Computed values

rubidium indium selenide RbInSe2 (R-3m)
functional: PBEsol
remark: doubtful
relative permittivity εr (electronic contribution, averaged over directions): 6.887
average lattice thermal conductivity at 300 K: 1.395 W m-1 K-1
phonon thermal conductivity perpendicular to the c-axis at 300 K: 1.508 W m-1 K-1
lattice thermal conductivity parallel to c (300 K): 1.171 W m-1 K-1
orientation-averaged phonon thermal conductivity at 300 K for isotopically pure material: 1.400 W m-1 K-1
polarization-averaged long-wavelength refractive index: 2.624

ScCrN2 (R-3m)
functional: r²SCAN+rVV10
calculated electronic band gap: 1.46 eV

Sc-Ga-Al compound ScGaAl2 (P4/mmm)
functional: a learned potential, harmonic, on a structure that the potential relaxed and DFT didn't
lowest zone-center optical phonon frequency (MLIP, imaginary shown as negative): 156 1/cm
highest Γ-point phonon frequency without LO-TO splitting (machine-learning potential): 331 1/cm
lowest phonon frequency at cell-doubling wavevectors from a machine-learning potential (negative if imaginary): 83 1/cm
most negative phonon frequency (MLIP, 0 if no imaginary modes): 0 1/cm
upper limit of the phonon spectrum predicted by an ML potential: 348 1/cm
average phonon frequency from a machine-learning interatomic potential: 211 1/cm

KCoO2 (I-42d)
functional: r²SCAN+U fit to orders, Monte Carlo
T_N (fit to magnetic configurations): 678 K

Cs4TeS5 (Cm)
functional: HSE06
calculated electronic band gap: 2.27 eV

CrOBr (Pmmn)
functional: r²SCAN+U+rVV10
E_f: -1.71 eV atom⁻¹

Cd2SeTe (P3m1), under biaxial strain of -1% in the (11-20) plane
functional: LDA
strain perpendicular to the (11-20) plane: 1.141 %

samarium molybdenum telluride Sm6MoTe2 (P-62m)
functional: PBEsol
energy to promote an f electron to empty band states (Hubbard-I limit): 5.3 eV

lithium thallium titanium selenide Li3TlTiSe4 (R3m)
functional: r²SCAN+rVV10
E_f: -1.18 eV atom⁻¹

InP3 (R-3m)
functional: PBE
net magnetic moment μ: 0.00 μB/atom

M'-YTaO4 (P2/c)
functional: PBEsol
mean interatomic distance between yttrium and its 8 nearest neighbouring atoms: 2.354 Å

CsCl-type AlRu, at 2.5 GPa
functional: PBEsol
electronic density of states near the Fermi level (within about 0.2 eV): 0.766 states/eV per atom
average Fermi velocity: 5.745 10⁵ m/s
direction-averaged ωp: 7.938 eV
ρ × λ (directional average): 5.491 10⁻¹⁶ Ω m²

Lu2Y3Si3 (P63/mcm)
functional: r2SCAN
current spin polarization P (majority minus minority): 0.0 %
lowest intraband plasma frequency over all polarization directions: 1.90 eV
largest principal value of the plasma frequency tensor: 2.10 eV
electron mean free path–resistivity product λρ_0: 38.3 10⁻¹⁶ Ω m²
best-axis resistivity scaling figure of merit ρ0 × λ: 30.4 10⁻¹⁶ Ω m²
product of bulk resistivity and mean free path along the least favourable axis: 43.9 10⁻¹⁶ Ω m²

Ba2SiGeF12 (C2/m)
functional: PBEsol
average electron effective mass: 0.90 m_e

cubic perovskite PdCaH3
functional: PBEsol with the coupling to phonons
Sommerfeld coefficient: 1.98 mJ/(mol K²)

AlSb (F-43m)
functional: PBEsol
calculated electronic band gap: 1.14 eV
measured: band gap = 1.6 eV